Crystal & Symmetry & lab value & Method & Remark & Result \\
\hline
WGd6O12 & R-3 & - & Boltzmann equation in r²SCAN & - & off-diagonal share of the lattice thermal conductivity at 300 K from r2SCAN Boltzmann transport 11.06 %; mean relative phonon linewidth at 300 K (BTE, r2SCAN) 2.57 % \\
CdBe4Te5 & I-4m2 & - & DFT (r2SCAN) & - & NLO coefficient d_powder 12.8 pm/V; maximum second-order NLO coefficient d for co-polarized fundamental and SH waves 17.6 pm/V; Miller's delta 0.057 pm/V \\
film of rock-salt LiH(100) on tetragonal CaHCl(001) & - & - & r²SCAN+rVV10 & - & work of separation (WoS) 0.185 J/m2; shortest interatomic distance across the interface 2.86 angstrom; interface dipole (ID) 0.0864 eV \\
Sn2AuAs & R-3m & - & DFT (r2SCAN) & - & average volume per atom 23.4 Å^3/atom \\
AlInNi2Co2Mn2 & P-4m2 & - & DFT (r2SCAN) & - & imaginary dielectric function ε2 (interband only) at 0.5 eV 14; imaginary dielectric function ε2 (interband only) at 0.75 eV 6.6; imaginary dielectric function ε2 (interband only) at 1 eV 7.2; imaginary dielectric function ε2 (interband only) at 1.25 eV 10; imaginary dielectric function ε2 (interband only) at 1.5 eV 13; imaginary dielectric function ε2 (interband only) at 2 eV 22 \\
CsCl-type RuSc & - & volume 16.43 Å³/atom (diffraction) & DFT (r2SCAN) & - & average volume per atom 16.3 Å^3/atom \\
Ba2SnSbP & P21/m & - & r²SCAN+rVV10 & - & ΔE_hull 45 meV/atom; cohesive energy per atom 3.84 eV atom⁻¹; theoretical density 4.86 g/cm^3; heat of formation with spin-orbit effects included -0.989 eV atom⁻¹ \\
Mn3Fe4Co & Pmm2 & - & DFT (r2SCAN) & doubtful: the cell isn't fully relaxed & bulk modulus B 142 GPa \\